Calculated properties

| crystal | space group | system | method | remark | result | experiment |
|---|---|---|---|---|---|---|
| AsSeI | P21/c, No. 14 | evaluated at temperature T = 300 K | r2SCAN+rVV10 | - | median free path of the heat carriers 11 nm; median group speed of heat-conducting phonon modes 1.3 km s⁻¹; τ_median of heat-conducting phonons 8.1 ps | - |
| Ac2CeRb2O6 | C2/m, No. 12 | - | DFT-r2SCAN | - | ΔE(VB1–VB2) 0.04 eV | - |
| AlInSrGe2 | P3m1, No. 156 | Al-site Sn, sublattice concentration 1/9 | DFT-r2SCAN | - | length of lattice vector a 4.401 Å; cell length c 7.529 Å; avg. dopant–NN distance (4 neighbors) 2.797 Å; change in cell volume per atom 0.938 % | - |
| Cd2SrGe2(100) slab | I4/mmm, No. 139 | thickness t = 8.9 Å | DFT-r2SCAN | - | average DOS within approximately ±0.2 eV of the Fermi level 0.428 states/eV per atom | - |
| SrVO2(PO4) | P21/c | - | DFT-r2SCAN | - | compression modulus 84 GPa | - |
| CdFe2O(PO4)2 | Pnma | - | r2SCAN+U | - | ρ_calc 4.33 g/cm^3; E_compound − E_competing phases -5 meV per atom | - |
| Ni3Ru2 | Immm, No. 71 | - | DFT-PBEsol | doubtful | average DOS within approximately ±0.2 eV of the Fermi level 1.321 states/eV per atom | - |
| Nb6LiCl19 | Pmma, No. 51 | Cl-site F, 2f position, fractional coordinates 0.25, 0.5, 0.58, optimal growth conditions for forming this defect | r2SCAN+rVV10 with HSE06 band edges | - | charge-state 0 formation energy (EF at the VB maximum) 0.56 eV | - |
| Mg7Pd2Zn | P3m1 | - | DFT-r2SCAN | - | electronic density of states at the Fermi level N(EF) 0.36 per eV per atom | - |
| TiScGe | I4/mmm, No. 139 | - | DFT-r2SCAN | - | Curie temperature 296 K; spin wave (SW) bandwidth WSW 582 meV | - |
| ZnIn2SnP4 | I-4 | (101) surface | DFT-r2SCAN | - | surface energy 0.89 J m⁻² | - |
| Al3Ti4Zr6Sb3 | P-62m, No. 189 | - | DFT-r2SCAN | - | closest Ti–Ti contact distance 2.62 Å; first-neighbor distance r(Ti–Al) 2.83 Å; first-neighbor distance r(Zr–Al) 2.83 Å; first-neighbor distance r(Ti–Sb) 2.87 Å; first-neighbor distance r(Zr–Sb) 2.89 Å | - |
| Sr2Ir3Sn | R-3m | 193Ir Mössbauer spectrum | DFT-r2SCAN | - | Ir isomer shift relative to Ir metal 0.21 mm/s | - |
| PaNS | P4/nmm, No. 129 | - | DFT-r2SCAN | - | elastic constant C11 303 GPa; elastic constant C12 99.6 GPa; elastic constant C13 106 GPa; elastic constant C33 204 GPa; elastic constant C44 63.9 GPa; elastic constant C66 118 GPa | - |
| Tl4InBr3I2 | C2/m | - | DFT (LDA) | - | average volume per atom 35.7 Å³ per atom | - |
| KAuO2 | C2/m | - | DFT-HSE06 | - | average volume per atom 17.0 Å³ per atom | KAuO2 (Pmmm): volume 15.75 Å³/atom (diffraction) |